Simulation summary

When a neutral Al-on-Ga antisite in a sheet of GaAlSe3 (60-atom cell) is calculated with DFT-LDA, the calculated largest spacing between adjacent energy levels near the Fermi level is 1.985 eV and the calculated energy separation between the highest filled and lowest empty states is 1.985 eV.
When boron-site gallium in NaBC (P-6m2) (substitution level 1/12) is calculated with HSE, the calculated largest spacing between adjacent energy levels near the Fermi level is 0.914 eV and the calculated energy separation between the highest filled and lowest empty states is 0.914 eV.
We ran HSE on Ti3La4O12 (R-3) and found that its calculated largest spacing between adjacent energy levels near the Fermi level is 4.574 eV and its calculated energy separation between the highest filled and lowest empty states is 4.574 eV. Experimentally, it has a band gap of 3.95 eV (powder, diffuse reflectance onset).
When F substituting for O (3-fold site) in Mg2WO5 (Cmcm) (1 in 30) is calculated with r²SCAN, the calculated largest spacing between adjacent energy levels near the Fermi level is 2.442 eV and the calculated energy separation between the highest filled and lowest empty states is 0.418 eV.
We ran r²SCAN on Zn substituting for Ga in LiGaSi (F-43m) (1 in 16) and found that its calculated largest spacing between adjacent energy levels near the Fermi level is 0.268 eV and its calculated energy separation between the highest filled and lowest empty states is 0.000 eV.
When Zn2MgO3 (Pm) is calculated with GGA-PBEsol, the calculated largest spacing between adjacent energy levels near the Fermi level is 1.320 eV and the calculated energy separation between the highest filled and lowest empty states is 1.320 eV. As measured, Zn2MgO3 (alloy, P63mc) has a band gap of 3.99 eV (film, optical transmission).
When a neutral vacancy on the sulfur sublattice in bismuth sulfide bromide (P21/m) (24 atoms/cell) is calculated with DFT-LDA, the calculated largest spacing between adjacent energy levels near the Fermi level is 1.117 eV and the calculated energy separation between the highest filled and lowest empty states is 1.117 eV. Measurements on undoped BiSBr (Pnma) find a band gap of 1.95 eV (experimental value quoted from Springer Materials).
We ran DD-r2SCANH on zircon-type LuVO4 (I41/amd) and found that its calculated largest spacing between adjacent energy levels near the Fermi level is 5.455 eV and its calculated energy separation between the highest filled and lowest empty states is 5.455 eV. Measurements on it find a band gap of 3.79 eV (normal-incidence reflectance maximum).
We ran HSE on a neutral vacancy on the sulfur sublattice (site 3 of 3) in Cd2Pb3S5 (C2/m) (30 atoms/cell) and found that its calculated largest spacing between adjacent energy levels near the Fermi level is 0.759 eV and its calculated energy separation between the highest filled and lowest empty states is 0.759 eV.
When a neutral vacancy on the tellurium sublattice (site 2 of 2) in BiCu2LaO2Te2 (P4mm) (32 atoms/cell) is calculated with HISS, the calculated largest spacing between adjacent energy levels near the Fermi level is 0.711 eV and the calculated energy separation between the highest filled and lowest empty states is 0.711 eV.
When oxygen-site germanium in ceria (cerium dioxide) (Fm-3m) (12.5% Ge doping) is calculated with EV93, the calculated largest spacing between adjacent energy levels near the Fermi level is 1.683 eV and the calculated energy separation between the highest filled and lowest empty states is 0.383 eV. Measurements on undoped CeO2 (fluorite, Fm-3m) find a band gap of 3.23 eV (diffuse reflectance).
When Al2Ru (Fddd) is calculated with PBE0, the calculated largest spacing between adjacent energy levels near the Fermi level is 1.284 eV and the calculated energy separation between the highest filled and lowest empty states is 1.284 eV. Measurements on Al2Ru (Fddd) find a band gap of 0.3 eV (polycrystal, 95% dense, Arrhenius fit of resistivity above 500 K).
When bismuth-site hafnium (3-fold site) in smirnite (Bi2TeO5) (substitution level 1/8) is calculated with rVV10, the calculated largest spacing between adjacent energy levels near the Fermi level is 2.087 eV and the calculated energy separation between the highest filled and lowest empty states is 0.000 eV. In experiments on undoped Bi2TeO5 (Aem2), the band gap is 3.21 eV.
When antimony-site silicon (site 3 of 4) in antimony sulfide (P-1) (substitution level 1/16) is calculated with HSE06+D3(BJ), the calculated largest spacing between adjacent energy levels near the Fermi level is 1.706 eV, the calculated energy separation between the highest filled and lowest empty states is 1.706 eV, the total spin magnetic moment of the cell is 1 Bohr magnetons and the maximum spin magnetic moment on a single atom is 0.249 Bohr magnetons. Experimentally, undoped Sb2S3 (antimonite, Pnma) has a band gap of 1.7 eV.
We ran PBEsol+D3(BJ) on tellurium-site arsenic in Ga4TeS3 (Cm) (substitution level 1/4) and found that its calculated largest spacing between adjacent energy levels near the Fermi level is 0.850 eV and its calculated energy separation between the highest filled and lowest empty states is 0.000 eV.
We ran HSE on a neutral vacancy on the magnesium sublattice in FeMgLiO3 (C2) (36 atoms/cell) and found that its calculated largest spacing between adjacent energy levels near the Fermi level is 1.491 eV, its calculated energy separation between the highest filled and lowest empty states is 1.491 eV, its total spin magnetic moment of the cell is 2 Bohr magnetons and its maximum spin magnetic moment on a single atom is 4.146 Bohr magnetons.
We ran TASK on neutral antisite gallium on the indium sublattice in Al5Ga2InN8 (P3m1) (64 atoms/cell) and found that its calculated largest spacing between adjacent energy levels near the Fermi level is 2.912 eV and its calculated energy separation between the highest filled and lowest empty states is 2.912 eV.
We ran GW (G0W0@r2SCAN) on delafossite silver indium oxide and found that its calculated largest spacing between adjacent energy levels near the Fermi level is 1.703 eV and its calculated energy separation between the highest filled and lowest empty states is 1.703 eV. Experimentally, AgInO2 (R-3m) has a band gap of 2.05 eV (3-layer polytype, powder, diffuse reflectance).
When oxygen-site bromine in beta-cristobalite silicon dioxide (I-42d) (substitution level 1/16) is calculated with HISS, the calculated largest spacing between adjacent energy levels near the Fermi level is 4.119 eV, the calculated energy separation between the highest filled and lowest empty states is 2.337 eV, the total spin magnetic moment of the cell is 1 Bohr magnetons and the maximum spin magnetic moment on a single atom is 0.088 Bohr magnetons. When undoped SiO2 (hexagonal, P3121) is measured, the band gap is 8.9 eV (direct).
When a neutral vacancy on the tellurium sublattice (3-fold site) in BiTeO4 (Cc) (24 atoms/cell) is calculated with HISS+SOC (remark: doubtful), the calculated largest spacing between adjacent energy levels near the Fermi level is 1.685 eV.
We ran GGA-PBEsol on silicon-site fluorine (site 2 of 3) in orthorhombic barium disilicide (substitution level 1/16) (remark: doubtful) and found that its calculated largest spacing between adjacent energy levels near the Fermi level is 0.334 eV. Experimentally, undoped BaSi2 (orthorhombic BaSi2 type, Pnma) has a band gap of 1.3 eV (300 K, indirect).
We ran HSE on SnAg2MgTe4 (I-42m) and found that its calculated largest spacing between adjacent energy levels near the Fermi level is 0.908 eV and its calculated energy separation between the highest filled and lowest empty states is 0.908 eV.
When a neutral Cd vacancy (site 2 of 3) in Cd3HgZn3S7 (R3m) (42-atom cell) is calculated with HISS (remark: doubtful: the moment doesn't fit the electron count, so bands are partly filled on this k-mesh), the calculated largest spacing between adjacent energy levels near the Fermi level is 1.843 eV, the calculated energy separation between the highest filled and lowest empty states is 0.000 eV, the total spin magnetic moment of the cell is 1 Bohr magnetons and the maximum spin magnetic moment on a single atom is 0.536 Bohr magnetons.
We ran r²SCAN on phosphorus-site germanium in iron(II) pyrophosphate (C2/m) (substitution level 1/6) (remark: doubtful: the cells may differ in a second way, such as a distortion that only some of them made, so their differences needn't come from the stated change) and found that its calculated largest spacing between adjacent energy levels near the Fermi level is 0.981 eV and its calculated energy separation between the highest filled and lowest empty states is 0.000 eV.